r2SCAN+rVV10 predicts that WMo2Sb4AsTe2 (I4/mmm) has a shear modulus of 87 GPa and a Young's modulus of 213 GPa.
GGA-PBEsol gives Co4NiSi10 (I4/mmm) a density of states within about 0.4 eV of the Fermi level of 0.296 states/eV per atom, a shear modulus (Hill average) of 81.13 GPa, a Young's modulus (Hill average) of 213.2 GPa, an elastic constant C11 of 314.8 GPa, an elastic constant C12 of 103.1 GPa and an elastic constant C13 of 155.2 GPa.
r²SCAN gives hexagonal dimanganese phosphide a shear modulus of 87.4 GPa, a Young's modulus of 208 GPa, a Poisson ratio of 0.19, a density of 6.27 g/cm³, a hydrostatic bulk modulus of 110 GPa and a universal anisotropy index of 0.18. Measurements on it find a density of 6.32 g/cm³ (Fe2P type).
MS1 predicts that Sc3Ni2Hg (P4/mmm) has a density of states within about 0.2 eV of the Fermi level of 0.680 states/eV per atom.
r²SCAN predicts that UCr4C4 (I4/m) has a resistivity times mean free path along worst axis of 33.9 ×10⁻¹⁶ Ω m².
r²SCAN gives rubidium ozonide (P2_1/c) a lowest optical vibration at Γ of 44 cm⁻¹.
HSE gives the (110) facet of olivine manganese orthogermanate (terminated by 2 O, with GeO beneath, from the bulk band edges) a surface electron affinity of 3.50 eV.
r²SCAN predicts that VCr2 (Fd-3m) (at the lattice parameters of NbCr2) (remark: doubtful) has a lowest optical phonon at the zone centre (negative if imaginary) of 174.8 cm⁻¹.
r2SCAN+rVV10 predicts that the Fe (110)–WO2 (100) interface has a work of separation of 2.63 J/m², a work of adhesion (at most twice the metal's surface energy) of 2.63 J/m², a contact angle of 94 degrees and a spacing of 1.66 Å.
rigid-ion Morse (force field) predicts that strontium orthostannate (Cmce) has a lowest optical phonon at the zone centre (negative if imaginary) of -69.62 cm⁻¹.
r²SCAN predicts that Mo5CrGa2 (P-4m2) has a quadrupole coupling size (Ga) of 5.77 MHz and a highest NQR line (Ga) of 2.94 MHz.
HSE gives Co2RhAl (P4/mmm) a lowest optical phonon at the zone centre (negative if imaginary) of 168.0 cm⁻¹.
r2SCAN+U gives AlTi2O5 (Cmcm) a shear modulus of 83 GPa and a Young's modulus of 219 GPa.
r²SCAN predicts that dimolybdenum carbide (P-31m) (remark: metallic, and in good metals electrons carry most of the heat) has an electronic thermal conductivity by Wiedemann Franz at 300 K of 15 W/(m K), a bulk over shear modulus of 2.02, a longitudinal sound speed of 7.55 km/s, a transverse sound speed of 4.12 km/s, a mean sound speed of 4.60 km/s, a Debye temperature of 591 K and a minimum lattice thermal conductivity of 1.6 W/(m K). Experiment gives Mo2C (Pbcn) a longitudinal speed of sound of 6.906 km/s (polycrystal, ultrasonic pulse-echo), a transverse speed of sound of 3.905 km/s (polycrystal, ultrasonic pulse-echo) and a mean speed of sound of 4.343 km/s (polycrystal, ultrasonic pulse-echo). Experiment gives MoC0.5 (α-Mo2C, orthorhombic, Pbcn) a Debye temperature of 473 K (calorimetric, carbon ordered, low-temperature heat capacity).
AM05 predicts that Li2HgGeS3Se (Cm) (remark: doubtful) has a hole mass (harmonic mean over directions) of 1.083 m_e.
r²SCAN predicts that SrNi2Cu (R3m) has a plasma frequency of 4.63 eV, a rms Fermi velocity of 5.40 ×10⁵ m/s, a resistivity times mean free path of 13.5 ×10⁻¹⁶ Ω m², a lowest plasma frequency of 2.94 eV, a highest plasma frequency of 5.27 eV and a resistivity times mean free path along best axis of 10.4 ×10⁻¹⁶ Ω m².